Simulation summary

| Formula | Symmetry | Case | Method | Result | experiment |
|---|---|---|---|---|---|
| Mg7FeSi4O16 | P-1 | - | r2SCAN+U and HSE06 | centre of the most intense infrared absorption band 881 cm-1; intensity of the strongest IR band 2447 km/mol; total infrared intensity 16890 km/mol; ωLO,max 1068 cm-1 | - |
| Cu9Mn3P7Sm2 | P-6, no. 174 | - | r2SCAN meta-GGA | principal EFG component Vzz at the Mn site -1.24 ×10²¹ V/m²; ηQ(Mn) 0.58; abs(CQ) for Mn 9.89 MHz; highest ν_NQR(Mn) 2.81 MHz | - |
| HgMg15S8Se16Zn8 | P1, no. 1 | - | r2SCANh | calculated bandgap 3.33 eV | - |
| C11H7Cl3N2O | P-1, no. 2 | - | r2SCAN+rVV10 | mean Bader basin volume V_Bader of C 9.2 Å³; mean Bader basin volume V_Bader of H 5.3 Å³; mean Bader basin volume V_Bader of O 16.5 Å³; mean Bader basin volume V_Bader of N 17.7 Å³; mean Bader basin volume V_Bader of Cl 29.5 Å³ | - |
| ScRuSn4 | I4/mcm | - | r2SCAN meta-GGA | shortest Ru–Sn bond length 2.82 Å; shortest Sc–Ru bond length 2.99 Å | - |
| AgCs2F4 | Cmce, no. 64 | - | B3LYP | lattice parameter a 14.368 Å; lattice parameter b 6.682 Å; cell parameter along the c axis 6.682 Å | - |
| V3Fe3Al2 | R3m | - | r2SCAN meta-GGA | imaginary dielectric function ε2 (interband only) at 3 eV 23; imaginary dielectric function ε2 (interband only) at 5 eV 6.8 | - |
| C7H5NO5Sr | P-1, no. 2 | - | r2SCAN+rVV10 shifted to the HSE06 gap | long-wavelength refractive index 1.78; optical permittivity ε_opt 3.18; refractive index at a wavelength of 589 nm 1.83; long-wavelength Δn 0.373; birefringence at a wavelength of 589 nm 0.420; νd 24 | - |
| Na2Nb4O11 | R-3c, no. 167 | - | HSE06 hybrid DFT | calculated direct gap Eg^dir 4.35 eV; calculated E_gap with SO coupling 4.13 eV | Na2Nb4O11 (C2/c): band gap 3.6 eV (powder) |
| double perovskite AlNbO6Sr2 | - | conduction-band electrons | r2SCAN + SOC | maximum PF/τ at 300 K 23 ×10¹⁰ W/(m K² s); maximum PF/τ at 600 K 57 ×10¹⁰ W/(m K² s); maximum PF/τ at 900 K 80 ×10¹⁰ W/(m K² s) | - |
| AlSiTe3 | P-31m | - | r2SCAN+rVV10 | electron effective mass mn* (density of states) 1.1 m_e; effective DOS Nc (T = 300 K) 3.1e+19 cm^-3; energy distance from the lowest conduction band to the next 0.00 eV; effective mass of holes 0.54 m_e; effective hole mass for density of states calculations 2.5 m_e; Nv at 300 K 1e+20 cm^-3 | - |
| SiTi | Fm-3m, no. 225 | - | r2SCAN meta-GGA | shear elastic modulus 28 GPa; Young's modulus E 78 GPa | SiTi (Pnma): Young's modulus 264 GPa (polycrystal, nanoindentation at 50 mN) |